Simulation summary

PbCdCa₃Li₃ [R3̄m] by MACE-MPA-0 (machine-learned potential) -> mean atomic volume 28.0 Å3/atom
OsPtO₄ [Cmmm] by DFT (r2SCAN) -> mean atomic volume 10.9 Å3/atom
CsCl-type MgY by DFT (LDA) -> mean atomic volume 25.5 Å3/atom; vs experiment: volume = 27.65 Å³/atom (diffraction)
BaAgCuO4 [Amm2] by r²SCAN+rVV10 -> mean atomic volume 16.0 Å3/atom